Computed values

KCdCl2Br (space group P4/mmm) was studied in r2SCAN, where its lattice constant a equals 5.185 angstrom, its c equals 5.509 angstrom, its theoretical density equals 3.390 g cm⁻³, its average nearest-neighbor distance equals 2.840 angstrom and its mean bond length at the K site for 12-fold coordination equals 3.744 angstrom.
CuAl2-type FeGe2 was studied in r2SCAN+D4, where its lattice constant a equals 5.888 angstrom and its c equals 4.897 angstrom. When FeGe2 (I4/mcm) is measured, a = 5.911, c = 4.951 Å (CuAl2 type).
CdZn2Se3 (space group P3m1, no. 156) was studied in HSE06, where its lattice constant a equals 4.126 angstrom, its c equals 10.19 angstrom, its theoretical density equals 5.309 g cm⁻³, its average nearest-neighbor distance equals 2.495 angstrom, its minimum distance from Se to its nearest neighbors equals 2.460 angstrom and its first-shell Se bond distance (max.) equals 2.646 angstrom.
RbInO2 (space group R-3m) was studied in r2SCAN, where its lattice constant a equals 3.353 angstrom, its c equals 19.22 angstrom, its theoretical density equals 6.184 g cm⁻³, its average nearest-neighbor distance equals 2.389 angstrom, its minimum distance from Rb to its nearest neighbors equals 2.842 angstrom and its first-shell Rb bond distance (max.) equals 2.842 angstrom.
Within r2SCAN, Mg2ZnO3 (space group Cc) (-2.4% biaxial strain in the (001) plane) is found to have a lattice constant a of 5.447 angstrom, a b-axis length of 9.423 angstrom, a c of 5.656 angstrom, a theoretical density of 3.918 g cm⁻³, an average nearest-neighbor distance of 1.946 angstrom and a minimum distance from Zn to its nearest neighbors of 1.960 angstrom.
Within PBEsol, tetragonal BaC2 (space group I4/mmm) is found to have a lattice constant a of 4.315 angstrom and a c of 7.172 angstrom. In the lab, it shows a = 4.4, c = 7.06 Å (C11 type).
Within r2SCAN, CoSi (space group Pnma, no. 62) (-2.4% biaxial strain in the (001) plane) is found to have a lattice constant a of 5.124 angstrom, a b-axis length of 2.824 angstrom, a c of 6.101 angstrom, a theoretical density of 6.548 g cm⁻³, an average nearest-neighbor distance of 2.247 angstrom and a minimum distance from Co to its nearest neighbors of 2.247 angstrom. In the lab, unstrained CoSi (FeSi type, P213) shows a density of 6.592 g/cm³ (X-ray).
Tl2CeP2S7 (space group P2_1/c, no. 14) was studied in revPBE+D3 (remark: D3 may have made this false; it relaxed far from the starting structure), where its lattice constant a equals 9.819 angstrom, its b-axis length equals 6.717 angstrom, its c equals 19.860 angstrom and its lattice angle β equals 110.02 degrees.
Within HSE06, CsRb2RhO4 (space group I-4m2) (-3% uniaxial strain along [001]) is found to have a lattice constant a of 6.634 angstrom, a c of 7.536 angstrom, a theoretical density of 4.713 g cm⁻³, an average nearest-neighbor distance of 2.268 angstrom, a minimum distance from O to its nearest neighbors of 1.838 angstrom and a first-shell O bond distance (max.) of 1.838 angstrom.
Within r2SCAN, Nb4N5 (space group I4/m, no. 87) is found to have a lattice constant a of 6.883 angstrom, a c of 4.278 angstrom, a theoretical density of 7.238 g cm⁻³, an average nearest-neighbor distance of 2.110 angstrom, a minimum distance from Nb to its nearest neighbors of 2.080 angstrom and a first-shell Nb bond distance (max.) of 2.213 angstrom. Experiment gives it a = 6.873, c = 4.298 Å (diffraction).
Within HSE06, zinc-blende CdTe (space group F-43m) is found to have a lattice constant a of 6.563 angstrom, a theoretical density of 5.638 g cm⁻³, an average nearest-neighbor distance of 2.842 angstrom, a minimum distance from Te to its nearest neighbors of 2.842 angstrom and a first-shell Te bond distance (max.) of 2.842 angstrom. Measurements on it find a = 6.477 Å (sphalerite, 298 K) and a density of 5.9 g/cm³ (298 K).
Ta4V5WC5 (space group P3m1) was studied in r2SCAN, where its lattice constant a equals 3.009 angstrom and its c equals 23.39 angstrom.
Within r2SCAN, Ta5VCr2 (space group I4/mmm, no. 139) (+1.5% biaxial strain in the (110) plane) is found to have a lattice constant a of 4.423 angstrom, a c of 13.11 angstrom, a theoretical density of 13.73 g cm⁻³, an average nearest-neighbor distance of 2.717 angstrom, a minimum distance from Ta to its nearest neighbors of 2.683 angstrom and a first-shell Ta bond distance (max.) of 3.501 angstrom.
Zr2PtGa3 (space group P6_3/mmc, no. 194) was studied in r2SCAN, where its lattice constant a equals 5.288 angstrom and its c equals 8.366 angstrom.
KPb2Cl5 (space group P2_1/c, no. 14) was studied in vdW-DF2, where its lattice constant a equals 9.017 angstrom, its b-axis length equals 8.195 angstrom, its c equals 12.923 angstrom and its lattice angle β equals 90.05 degrees.
Cs2NaLiTe2 (space group P-4m2, no. 115) was studied in r2SCAN, where its lattice constant a equals 5.222 angstrom, its c equals 8.440 angstrom, its theoretical density equals 3.974 g cm⁻³, its average nearest-neighbor distance equals 3.332 angstrom and its mean bond length at the Te site for 4-fold coordination equals 3.056 angstrom.
Within r2SCAN, In2SbAs (space group P-4m2) (+1% uniaxial strain along [110]) is found to have a lattice constant a of 4.506 angstrom, a c of 12.58 angstrom, a theoretical density of 5.545 g cm⁻³, an average nearest-neighbor distance of 2.732 angstrom, a minimum distance from Sb to its nearest neighbors of 2.812 angstrom and a first-shell Sb bond distance (max.) of 2.815 angstrom.
Y4Sc3 (space group I4/mmm, no. 139) was studied in PBEsol, where its lattice constant a equals 3.419 angstrom, its c equals 33.10 angstrom, its theoretical density equals 4.208 g cm⁻³, its average nearest-neighbor distance equals 3.312 angstrom and its separation of the closest pair of atoms equals 3.199 angstrom.
RbTbSe2 (space group R-3m, no. 166) was studied in r2SCAN+rVV10, where its lattice constant a equals 4.207 angstrom and its c equals 23.691 angstrom. Experiment gives RbTbSe2 (R-3m) a = 4.22, c = 23.631 Å (153 K, X-ray diffraction).
Within r2SCAN, xenotime ErPO4 is found to have a lattice constant a of 6.835 angstrom and a c of 5.971 angstrom. As measured, ErPO4 (I41/amd) has a = 6.863, c = 6.007 Å (zircon).
Within r2SCAN, Ba2NiF6 (space group I4/mmm, no. 139) is found to have a lattice constant a of 4.065 angstrom, a c of 16.12 angstrom, a theoretical density of 5.576 g cm⁻³ and an average nearest-neighbor distance of 2.251 angstrom. In experiments on Ba2NiF6 (I4/mmm), a = 4.054, c = 16.341 Å (tetragonal).
Within PBEsol, CrB-type YSi (space group Cmcm) is found to have a lattice constant a of 4.237 angstrom and a b-axis length of 10.460 angstrom. Experimentally, it has a = 4.26, b = 10.53, c = 3.83 Å (orthorhombic Cmcm, 300 K, powder XRD, on the paper's own axes).
Within BLYP, TiBr2 (space group P-3m1, no. 164) (remark: it relaxed far from the starting structure) is found to have a lattice constant a of 3.914 angstrom and a c of 12.343 angstrom. When it is measured, a = 3.629, c = 6.492 Å (CdI2 type).
Within r2SCAN+D3(BJ), SbP5 (space group Cm) (-3% biaxial strain in the (001) plane) is found to have a lattice constant a of 12.74 angstrom, a b-axis length of 3.382 angstrom, a c of 5.636 angstrom, a theoretical density of 3.912 g cm⁻³, an average nearest-neighbor distance of 2.278 angstrom and a minimum distance from Sb to its nearest neighbors of 2.510 angstrom.
Within PBEsol, Ga2AlAs3 (space group I-4m2, no. 119) is found to have a lattice constant a of 4.007 angstrom, a c of 16.99 angstrom, a theoretical density of 4.763 g cm⁻³, an average nearest-neighbor distance of 2.453 angstrom and a mean bond length at the As site for 4-fold coordination of 2.453 angstrom.
AlInB8P6Sb4 (space group Pm) (+2% uniaxial strain along [010]) was studied in HSE06, where its lattice constant a equals 6.129 angstrom, its b-axis length equals 3.625 angstrom, its c equals 14.91 angstrom, its theoretical density equals 4.559 g cm⁻³, its average nearest-neighbor distance equals 2.067 angstrom and its minimum distance from Sb to its nearest neighbors equals 2.201 angstrom.
Within r2SCAN, Mg substituting for Bi (site 1 of 2) in Sr2Bi2O5 (space group P21/m) (1 in 8) is found to have a lattice constant a of 7.348 angstrom, a b-axis length of 6.162 angstrom, a c of 7.662 angstrom, a mean distance between the dopant and its 3 nearest neighbours of 1.887 angstrom and a relative change in mean atomic volume of -1.449 %.
Within HSE06, AuCuO (space group P21/m) is found to have a lattice constant a of 4.573 angstrom, a b-axis length of 6.417 angstrom, a c of 6.298 angstrom, a theoretical density of 9.950 g cm⁻³, an average nearest-neighbor distance of 1.928 angstrom and a β (conventional cell) of 92.70 degrees.
CrMn2AuN (space group P4/mmm, no. 123) was studied in PBEsol, where its lattice constant a equals 3.961 angstrom, its c equals 3.776 angstrom, its theoretical density equals 10.45 g cm⁻³ and its average nearest-neighbor distance equals 2.095 angstrom.
Within r2SCAN, LaIn2 (space group Fd-3m) is found to have a lattice constant a of 8.684 angstrom, a theoretical density of 7.477 g cm⁻³ and an average nearest-neighbor distance of 3.247 angstrom.
TaRuCoGa (space group F-43m, no. 216) (+1% biaxial strain in the (111) plane) was studied in PBEsol, where its lattice constant a equals 6.049 angstrom, its theoretical density equals 12.32 g cm⁻³, its average nearest-neighbor distance equals 2.583 angstrom, its minimum distance from Co to its nearest neighbors equals 2.574 angstrom, its first-shell Co bond distance (max.) equals 2.634 angstrom and its strain along the (111) plane normal equals -0.799 %.
Within HSE06, chromite (FeCr2O4) is found to have a lattice constant a of 8.369 angstrom. When it is measured, a = 8.378 Å (spinel, powder, crystallite size 80 nm, X-ray diffraction).